Calculated properties

DFT-r2SCAN predicts that Ba4RhO (Cmcm) has a volume of 38.5 Å³ per atom. DFT-r2SCAN predicts that Nb3VMo (C2/m, no. 12) has a volume of 16.8 Å³ per atom. DFT-r2SCAN gives CuAuF4 (I4/mcm, no. 140) a volume of 12.3 Å³ per atom. MACE-MPA-0 (machine-learned potential) predicts that FeRuPt4Ni4 (P4mm, no. 99) ((110) biaxial strain, ε = +0.75%) has a volume of 13.5 Å³ per atom. DFT-r2SCAN gives IrCuGaAl (Cmme, no. 67) a volume of 13.4 Å³ per atom. DFT-r2SCAN gives Ba3Nb2O8 (C2/m, no. 12) a volume of 17.4 Å³ per atom. In the lab, Ba3Nb2O8 (R-3m) shows a volume of 17.29 Å³/atom (diffraction). DFT-r2SCAN gives Ca2Sc2O5 (Pnma, no. 62) a volume of 13.6 Å³ per atom. DFT (LDA) predicts that ordered Sc2In0.5Al0.5 (P-6m2, no. 187) has a volume of 20.8 Å³ per atom. DFT-HSE06 gives Cs3RbOI2 (Immm, no. 71) a volume of 46.3 Å³ per atom. DFT-r2SCAN gives MgTi4Ni5 (P4/mmm, no. 123) a volume of 13.6 Å³ per atom. optB86b-vdW gives Bi12GeO20 (I23) a volume of 15.9 Å³ per atom. Experimentally, it has a volume of 15.82 Å³/atom (diffraction). rigid-ion Morse (force field) predicts that cubic BaZrO3 (Pm-3m, no. 221) ((110) biaxial strain, ε = -1%) has a volume of 14.6 Å³ per atom. In experiments on unstrained BaZrO3 (Pm-3m), the volume is 14.73 Å³/atom (diffraction). DFT-r2SCAN gives MoPd (Pmma, no. 51) a volume of 15.0 Å³ per atom. r2SCAN+rVV10 predicts that FrRb2H3 (P-3m1, no. 164) has a volume of 28.4 Å³ per atom. DFT-r2SCAN gives In2STe2 (Imm2, no. 44) a volume of 34.0 Å³ per atom. DFT-HSE06 predicts that TaRh5 (Cmmm, no. 65) has a volume of 14.1 Å³ per atom.